Within r²SCAN+rVV10, Rb2AgNbSe4 in Fddd is found to have a mean atomic volume of 31.6 Å^3/atom. When Rb2AgNbSe4 (Fddd) is measured, the volume is 32.20 Å³/atom (diffraction).